DFT results

According to r2SCAN, the (10$\bar{1}$3) face of Fe$_{11}$Nb$_6$Zr$_2$ (No. 187) has an E$_{surf}$ of 2.62 J m-2.
According to r2SCAN, Li4AgAu3O4 (C2/m) has an average volume per atom of 12.5 Å^3/atom.
According to HSE06 + SOC, holes in PbS2 (Pa-3) has a thermoelectric power at room temperature and a carrier density of 1e+18 cm⁻³ of 383 μV K⁻¹, a thermoelectric power at room temperature and a carrier density of 1e+19 cm⁻³ of 198 μV K⁻¹ and a thermoelectric power at room temperature and a carrier density of 1e+20 cm⁻³ of 78 μV K⁻¹.
According to rev-vdW-DF2, Ag$_3$Bi$_2$Na$_3$ (No. 166) (remark: doubtful: it includes the strain energy of another functional's geometry) has an E$_{form}$ of -0.19 eV atom⁻¹.
According to r²SCAN+rVV10, glassy Hf$_{0.58}$Sr$_{0.29}$Al$_{0.07}$Zr$_{0.06}$O$_{1.68}$ (remark: a learned potential made the glass; this method failed its lab check; its conductivities tend to be low) has a thermal conductivity at 100 K from Allen-Feldman theory of 0.370 W m⁻¹ K⁻¹, a thermal conductivity at 150 K from Allen-Feldman theory of 0.494 W m⁻¹ K⁻¹, a thermal conductivity at 200 K from Allen-Feldman theory of 0.586 W m⁻¹ K⁻¹, a thermal conductivity at 250 K from Allen-Feldman theory of 0.651 W m⁻¹ K⁻¹, a thermal conductivity at 400 K from Allen-Feldman theory of 0.754 W m⁻¹ K⁻¹ and a thermal conductivity at 500 K from Allen-Feldman theory of 0.786 W m⁻¹ K⁻¹.
At the r²SCAN+rVV10 with HSE06 band edges level, the cubic PbS(110)/monoclinic Al$_2$Ge$_2$O$_7$(11$\bar{1}$) heterojunction shows a VBM of PbS relative to Al$_2$Ge$_2$O$_7$ of 3.75 eV and a CBM of PbS relative to Al$_2$Ge$_2$O$_7$ of -1.46 eV.
According to PBE, cubic Cl$_2$Sr has an elastic constant C$_{33}$ of 66.9 GPa, an elastic constant C$_{44}$ of 8.5 GPa and an elastic constant C$_{66}$ of 8.5 GPa. Experimentally, it has a C44 of 9.72 GPa.
According to r²SCAN+U, Ni$_5$O$_6$ (No. 12) has a m$_e$* of 1.40 m_0.
At the r²SCAN+U level, Mg$_2$MnO$_6$Pu (No. 146) shows a hole effective mass m$_h$* in the (001) plane of 5.8 m_0 and a m*$_h$,∥c of 4.2 m_0.
According to r2SCAN, Li15Si4 (I-43d) has an E$_{form}$ of -0.25 eV atom⁻¹. In the lab, Li15Si4 (I-43d) shows a formation enthalpy of -436 kJ/mol (by scanning calorimetry of its transformation).
At the r²SCAN+rVV10 level, Li3Pm3ZrSe8 (R-3m) shows an E$_{form}$ of -1.85 eV atom⁻¹.
At the SevenNet-l3i5 (machine-learned potential) level, Fe$_7$Ni (No. 225) (remark: not the ground state) shows a G$_{Hill}$ of 38.34 GPa, a Hill Young's modulus E$_H$ of 106.2 GPa, an elastic constant C$_{11}$ of 164.2 GPa, an elastic constant C$_{12}$ of 149.0 GPa, an elastic constant C$_{44}$ of 94.48 GPa and a polycrystalline Poisson's ratio ν (Hill average) of 0.385.